Calculated properties

Co6Sn6Zr in P6/mmm by DFT-r2SCAN → unsigned quadrupole coupling constant (QCC) of Co 59.8 MHz, maximum cobalt nuclear quadrupole resonance (NQR) frequency 12.3 MHz
IrSeBr in P3m1 by r2SCAN shifted to the HSE06 gap+SOC → theoretical absorption onset relative to the band gap 0.05 eV, direct absorption onset at α = 10 μm⁻¹ 2.24 eV, direct contribution to the absorption coefficient at 589 nm 4.8 per μm, limiting efficiency of a 0.5-micrometre-thick solar cell based on the direct absorption spectrum 23.1 %
AgPd9Ta2 in P4/mmm by DFT-r2SCAN → product of resistivity and electron mean free path along the least favourable axis 60.5 ×10⁻¹⁶ Ω m²
B2BiO6Sc in R-3 by DFT-r2SCAN → max. polar LO freq. 1354 1/cm
Ba4P4Si in P-43n, one barium and one silicon atom with their lattice sites swapped, charge: 0 by r2SCAN+rVV10 (remark: ends as another defect, in which an exchanged atom lies far from the site that it was given) → ΔE for site exchange of a nearby atom pair 4.54 eV
Nb2O8SrTh in I-4 by r2SCAN shifted to the HSE06 gap → direct absorption onset at α = 1 μm⁻¹ 5.74 eV, theoretical absorption onset relative to the band gap 0.13 eV, direct absorption onset at α = 10 μm⁻¹ 5.84 eV, direct contribution to the absorption coefficient at 589 nm 0.00 per μm, limiting efficiency of a 0.5-micrometre-thick solar cell based on the direct absorption spectrum 0.0 %
Al3.75Ru0.25C3 in R-3m, statistically disordered mixed crystal by DFT-r2SCAN → ⟨d_NN(Al–C)⟩ 2.06 angstrom, ⟨d_NN(Ru–C)⟩ 2.16 angstrom
scheelite LuNbO4 in I4_1/a, V_O defect, in the growth limit that most favours this defect by r2SCAN with HSE06 band edges (remark: further charges may be stable) → formation energy at the VBM for charge state +2 -5.55 eV, formation energy at the VBM for charge state +1 -2.24 eV, formation energy at the VBM for charge state 0 1.77 eV
C8H4Cr2O8P2 in Cmce by DFT-r2SCAN (remark: doubtful: it includes the strain energy of another functional's geometry) → E_f -0.61 eV/atom
CeNa2Se4Ti in P2/m by DFT-r2SCAN → E_f -1.63 eV/atom
MnNi4Ga in C2/m by DFT-r2SCAN → manganese 3d occupation number per atom 5.6, Mn 3d-band center vs. E_F (occupied states) -2.83 eV, nickel 3d occupation number per atom 8.9, Ni 3d-band center vs. E_F (occupied states) -1.81 eV, gallium 4s occupation number per atom 1.3, Ga 4s-band center vs. E_F (occupied states) -7.67 eV
Au2Lu2Sn in P4_2/mnm by DFT-r2SCAN → real part of the dielectric constant at a wavelength of 633 nm -1.1, imaginary part of the relative permittivity at 633 nm 23
Au2InZr3 in P4/mmm by DFT-PBEsol → bulk modulus B 127 GPa
Bi2O6S in C2/c, V_O defect, Wyck. 8f, x/a = 0.25, y/b = 0.47, z/c = 0.62 by DFT-HSE06 (remark: further charges may be stable) → (0/2+) charge transition level above the VBM 2.50 eV, (0/2+) charge transition level below the CBM 1.53 eV
La2O11Ti4 in P2_1, gap: HSE06, wavelength: 589, thickness: 500 by an independent-particle absorption spectrum (r2SCAN, shifted to HSE06's gap) → theoretical offset of the absorption edge above E_g 0.06 eV, real part of the complex refractive index at 589 nm 2.43, double refraction for 589 nm light 0.148
Au4Al3 in I4/mmm by DFT-r2SCAN → E_f -0.36 eV/atom
Zr5Co2Ir in I4/mcm by DFT-r2SCAN → imaginary part of the dielectric constant due to interband transitions at 3 eV 18, imaginary part of the dielectric constant due to interband transitions at 5 eV 10
C2CuN3 in Cmcm, shear strain of +3.6% between the [001] and [100] directions by HSE06+BSE → lowest direct exciton binding energy 0.500 eV, R at 589 nm 17.36 %, real part of the complex refractive index at 589 nm 2.429
CdHg2MgS4 in I-42m, (110) facet, top layer MgCdS2, then Hg2S2, from the bulk band edges by r2SCAN+rVV10 → surface ionization potential 5.99 eV
GeLaPt2Sb in P2_1/m by DFT-r2SCAN → imaginary part of the dielectric constant due to interband transitions at 0.5 eV 49, imaginary part of the dielectric constant due to interband transitions at 0.75 eV 26, imaginary part of the dielectric constant due to interband transitions at 1 eV 21, imaginary part of the dielectric constant due to interband transitions at 1.25 eV 18, imaginary part of the dielectric constant due to interband transitions at 1.5 eV 16, imaginary part of the dielectric constant due to interband transitions at 2 eV 14
BaO6RhSb in P312 by DFT-HSE06 → theoretical smallest direct gap 1.73 eV
LaNi3Rh2 in Cmmm by DFT-r2SCAN → E_f -0.33 eV/atom
InPd3 in Pm-3m by DFT-PBEsol → E_f -0.44 eV/atom; vs observed: InPd3 (I4/mmm): formation enthalpy = -212.6 kJ/mol (powder, 320 K, liquid-tin solution calorimetry)
As2CaSn2Sr in P4mm by r2SCAN+rVV10 → mean Bader basin volume V_Bader of Sr 19.1 Å3, mean Bader basin volume V_Bader of Ca 15.1 Å3, mean Bader basin volume V_Bader of Sn 30.3 Å3, mean Bader basin volume V_Bader of As 37.4 Å3
CuS7SiY3 in P6_3, Si_Cu defect by r2SCAN with HSE06 band edges (remark: further charges may be stable) → unpaired-electron count n_unp at a net charge of +3 0.00, unpaired-electron count n_unp at a net charge of +2 1, unpaired-electron count n_unp at a net charge of +1 0.00, unpaired-electron count n_unp at a net charge of -1 0.00
MgRhAg2 in P4/mmm by DFT-r2SCAN → Rh 4d partial density of states at the Fermi level per eV per Rh atom 1.04, Ag 4d partial density of states at the Fermi level per eV per Ag atom 0.060
Mo3P in Pm-3n, constrained to the V3P lattice by TM → mean density of states in a window of roughly ±0.2 eV centred on E_F 0.471 states/eV per atom
Ba4In5 in P6_3/mmc by DFT-r2SCAN → volume magnetization μ_0M 0.029 T, spin polarization ratio at the Fermi level -2 %
10H-SZn in P6_3mc, free carriers (electrons) by r2SCAN+SOC → S at carrier concentration 1e+18 cm⁻³ and T = 300 K -307 μV/K, S at carrier concentration 1e+19 cm⁻³ and T = 300 K -122 μV/K
AsCaFMgO4 in C2/c, Mn_Mg defect by DFT-HSE06 → (+/2+) charge transition level above the VBM 1.15 eV, (+/2+) charge transition level below the CBM 5.17 eV, (0/+) charge transition level above the VBM 2.69 eV, (0/+) charge transition level below the CBM 3.62 eV
GeP4SiZn2 in I-4, C_P defect, in the growth limit that most favours this defect by r2SCAN with HSE06 band edges → defect formation enthalpy with the Fermi energy at midgap 1.78 eV
C4H10TeS2Br4 in P1 by r2SCAN+rVV10 → effective mass of electrons 3.40 m_0